Simulation summary

Within DFT-PBEsol, rock-salt CaSe (space group Fm-3m) (-3% biaxial strain in the (001) plane) (remark: without LO-TO splitting) is found to have a maximum zone-center phonon frequency (no LO-TO splitting) of 222 cm⁻¹. Experimentally, unstrained CaSe (Fm-3m) has a highest zone-centre phonon of 168 cm⁻¹ (single crystal, infrared reflection).